{"compound": "Pb2MgTeO6", "space_group": "R3", "method": "DFT-r2SCAN", "r2SCAN electronic dielectric constant": 5.01}
{"compound": "NiZrSe2", "space_group": "P3m1", "method": "DFT-r2SCAN", "V/N [Å3/atom]": 19.5}
{"compound": "SrOI2", "space_group": "R3m", "method": "DFT-r2SCAN", "density [g/cm3]": 4.58, "energy above the lowest-energy combination of other phases [meV/atom]": 106, "cohesion energy [eV per atom]": 3.36}
{"compound": "sodium silver bromide Na3AgBr4", "space_group": "Pm-3m", "method": "r2SCAN+rVV10", "minimum optical vibrational frequency [cm^-1]": 38, "highest phonon frequency at Γ with the non-analytical term correction [cm^-1]": 205, "frequency of Ag vibrating in phase with its periodic images [cm^-1]": 55}
{"compound": "GeTiO3", "space_group": "P4mm", "method": "HSEsol", "theoretical band-gap energy [eV]": 2.65}
{"compound": "ZrPO3N", "space_group": "Ima2", "method": "r2SCAN+D4", "V/N [Å3/atom]": 10.8}
{"compound": "YSiB3O8", "space_group": "P212121", "method": "DFT-r2SCAN", "energy above the lowest-energy combination of other phases [meV/atom]": 6}
{"compound": "Ge4Ir4Sb2S7", "space_group": "Cmc2_1", "method": "a learned potential, on a structure that the potential relaxed and DFT didn't", "MLIP-relaxed volume (no DFT relaxation) [Å3/atom]": 17.99, "E_f (MLIP energy and geometry, not DFT-relaxed) [eV per atom]": -0.553, "energy relative to competing phases from a machine-learning potential, on a geometry optimized with the potential but not with DFT [meV/atom]": 16}
{"compound": "Zr7N", "space_group": "R-3", "method": "DFT-PBEsol", "V/N [Å3/atom]": 20.1}
{"compound": "Sr3(BO3)As", "space_group": "P63/mmc", "method": "DFT-PBE", "density [g/cm3]": 4.11, "energy above the lowest-energy combination of other phases [meV/atom]": -39, "cohesion energy [eV per atom]": 5.29}
{"compound": "VRe2C2", "space_group": "Cmcm", "method": "DFT-r2SCAN", "density [g/cm3]": 13.97, "energy above the lowest-energy combination of other phases [meV/atom]": 367, "cohesion energy [eV per atom]": 6.92, "electronic density of states at the Fermi level N(EF) [per eV per atom]": 0.42}
{"compound": "Li3Ti4O9", "space_group": "Cm", "method": "DFT-r2SCAN", "highest magnetic moment on any atom [Bohr magnetons]": 0.20, "volume magnetization μ0M [T]": 0.01, "absolute spin polarisation at the Fermi level [%]": 31, "min(E_non-FM) − EFM [meV per magnetic atom]": 10}
{"compound": "ordered InTe0.5S0.5", "space_group": "Pm", "method": "r2SCAN+rVV10", "total magnetic moment per atom [μB/atom]": 0.00}
{"compound": "anatase-type zirconium oxide", "space_group": "I4_1/amd", "system": "temperature: 600", "method": "Boltzmann equation in PET-MAD, on a structure that the potential relaxed and DFT didn't", "directionally averaged lattice contribution to the thermal conductivity at 600 K (MLFF + BTE) [W m-1 K-1]": 4.68, "lattice thermal conductivity along the most conductive direction at 600 K from the Boltzmann transport equation with a machine-learned potential [W m-1 K-1]": 5.47, "smallest eigenvalue of κ_lat (ML potential, phonon BTE, T = 600 K) [W m-1 K-1]": 3.10, "κL anisotropy (max/min) at 600 K from the phonon BTE with an ML potential": 1.76, "isotopically pure mean κL at 600 K (MLIP, BTE) [W m-1 K-1]": 4.69, "mean ratio of phonon linewidth to phonon frequency at 600 K from the Boltzmann equation with MLIP force constants [%]": 6.2}
{"compound": "intermetallic VReRhGa", "space_group": "F-43m", "method": "DFT-r2SCAN", "density [g/cm3]": 12.40, "energy above the lowest-energy combination of other phases [meV/atom]": 190, "cohesion energy [eV per atom]": 5.52, "electronic density of states at the Fermi level N(EF) [per eV per atom]": 0.25}
{"compound": "silicon dioxide (001)", "space_group": "C2/m", "method": "r2SCAN+rVV10", "remark": "may be polar", "surface formation energy [J/m^2]": 1.71, "measured": "SiO2 (phase not stated): mean surface energy = 0.287 J/m²"}
{"compound": "copper titanium oxide CuTi2O5", "space_group": "Cc", "method": "r2SCAN+U", "density [g/cm3]": 4.85, "energy above the lowest-energy combination of other phases [meV/atom]": 88}
{"compound": "W2S3Se", "space_group": "Cm", "system": "sheet, 2 layers", "method": "optB88-vdW", "energy of cleavage [J/m^2]": 0.48}
{"compound": "yttrium palladium phosphide YPd5P", "space_group": "P4/mmm", "method": "DFT-PBEsol", "density [g/cm3]": 9.78, "electronic density of states at the Fermi level N(EF) [per eV per atom]": 0.31}
{"compound": "antifluorite disodium sulfide", "system": "-1% biaxial strain in the (001) plane", "method": "DFT-PBEsol", "longitudinal wave velocity of the polycrystalline aggregate [km s⁻¹]": 5.428, "speed of sound (shear waves, polycrystal) [km s⁻¹]": 3.120, "Debye temperature ΘD from the average sound velocity [K]": 365.3}
{"compound": "ordered In0.25Al0.75As (010)", "space_group": "Cm", "system": "8.2 Å film", "method": "DFT-r2SCAN", "theoretical min. direct gap [eV]": 1.983}
{"compound": "rock-salt zirconium monocarbide", "system": "+1.5% biaxial strain in the (001) plane", "method": "DFT-r2SCAN", "strain energy [meV/atom]": 9.237, "mean in-plane stress (negative in compression) [GPa]": 7.284}
{"compound": "sodium lithium indium arsenide Na2LiInAs2", "space_group": "Ibam", "method": "r2SCAN+rVV10", "formation energy [eV per atom]": -0.63}
{"compound": "gold monoiodide", "space_group": "P4_2/ncm", "method": "r2SCAN+rVV10", "theoretical minimum direct band gap [eV]": 2.00}
{"compound": "Sn(NH2)2F2", "space_group": "C2/m", "method": "the Bethe-Salpeter equation (on r2SCAN's bands)", "S1 exciton binding energy (BSE) [eV]": 0.852, "first bright exciton energy above S1 [meV]": 676, "energy spacing from the lowest singlet exciton (S1) to the first nondark one [meV]": 676, "energy of the lowest singlet exciton relative to the lowest triplet [meV]": 216.1}
{"compound": "NbWS2Se2", "space_group": "Cm", "system": "2D form, 1 layer", "method": "PBE+D3(BJ)", "energy of cleavage [J/m^2]": 0.62}
{"compound": "zirconium dodecaboride", "space_group": "Fm-3m", "method": "DFT-r2SCAN", "charge-current spin polarization Pj (majority spin positive) [%]": 0.0, "minimum plasma frequency over all directions [eV]": 6.67, "ωp (maximum over directions) [eV]": 6.67, "resistivity–mean free path product [10⁻¹⁶ Ω m²]": 13.1, "(ρλ)_min (best transport axis) [10⁻¹⁶ Ω m²]": 13.1, "highest ρλ among the transport axes [10⁻¹⁶ Ω m²]": 13.1}
{"compound": "rock-salt CaS", "space_group": "Fm-3m", "system": "at 1 GPa", "method": "GW (G0W0 from LDA)", "theoretical band-gap energy [eV]": 4.07, "measured": "CaS (Fm-3m) at ambient pressure: band gap = 4.4 eV"}
{"compound": "SCOC", "space_group": "I4/mmm", "system": "double counting: following, kelvin: 600", "method": "PBEsol+DMFT at 600 K, paramagnetic", "band gap of the paramagnetic state from DMFT [eV]": 1.4, "maximum persistent local moment μ_loc (one Cartesian component, paramagnetic DMFT) [Bohr magnetons]": 0.8, "maximum DMFT instantaneous local moment √⟨m_z²⟩ [Bohr magnetons]": 0.92, "measured": "Sr2CuO2Cl2 (I4/mmm): optical gap = 2.0 eV (roughly, at the peak of the charge-transfer exciton, at an unstated temperature, from the optical absorption spectrum)"}
{"compound": "intermetallic CeThPt2Sn2", "space_group": "P-4m2", "method": "DFT-r2SCAN", "formation energy [eV per atom]": -1.11}
{"compound": "NiAc2O4", "space_group": "I4/mmm", "method": "r2SCAN+U", "formation energy [eV per atom]": -3.01}
{"compound": "intermetallic LaAuSn", "space_group": "P6_3mc", "method": "r2SCAN+rVV10", "density [g/cm3]": 9.71, "energy above the lowest-energy combination of other phases [meV/atom]": -78, "cohesion energy [eV per atom]": 4.80, "electronic density of states at the Fermi level N(EF) [per eV per atom]": 0.09}